Computed values

At the G0W0 from r2SCAN level, Cl₄Nb in C2/m (start: r²SCAN) shows a smallest direct quasiparticle gap from G0W0 on top of r2SCAN of 2.64 eV and a minimum direct gap minus fundamental gap from G0W0 on top of r2SCAN of 0.01 eV.

At the G0W0 from r2SCAN level, MgO₇S₂ in P2₁/c (start: r²SCAN) shows a smallest direct quasiparticle gap from G0W0 on top of r2SCAN of 10.06 eV and a minimum direct gap minus fundamental gap from G0W0 on top of r2SCAN of 0.00 eV.

In experiments on Lu2O2S (P-3m1), the optical gap is 4.48 eV (at an unstated temperature, by diffuse reflectance, on a powder). At the G0W0 from r2SCAN level, Lu₂O₂S in P-3m1 shows a smallest direct quasiparticle gap from G0W0 on top of r2SCAN of 4.78 eV and a minimum direct gap minus fundamental gap from G0W0 on top of r2SCAN of 0.04 eV.

According to G0W0 from r2SCAN, InS₂Y in R-3m (start: r²SCAN) has a smallest direct quasiparticle gap from G0W0 on top of r2SCAN of 3.22 eV and a minimum direct gap minus fundamental gap from G0W0 on top of r2SCAN of 1.29 eV.

At the G0W0 from r2SCAN level, MgO₄Rh₂ in P2/m shows a smallest direct quasiparticle gap from G0W0 on top of r2SCAN of 2.08 eV and a minimum direct gap minus fundamental gap from G0W0 on top of r2SCAN of 0.06 eV.

Measurements on CaO11Ta4 (P6322) find a band gap of 4.5 eV (optical transmission). According to G0W0 from r2SCAN, CaO₁₁Ta₄ in P6₃22 (start: r²SCAN) has a smallest direct quasiparticle gap from G0W0 on top of r2SCAN of 5.57 eV and a minimum direct gap minus fundamental gap from G0W0 on top of r2SCAN of 0.10 eV.

At the G0W0 from r2SCAN level, B₅CNa in I4/mmm shows a smallest direct quasiparticle gap from G0W0 on top of r2SCAN of 2.52 eV and a minimum direct gap minus fundamental gap from G0W0 on top of r2SCAN of 0.24 eV.

According to G0W0 from r2SCAN, OsSbTe in P2₁/c (start: r²SCAN) has a smallest direct quasiparticle gap from G0W0 on top of r2SCAN of 1.58 eV and a minimum direct gap minus fundamental gap from G0W0 on top of r2SCAN of 0.24 eV.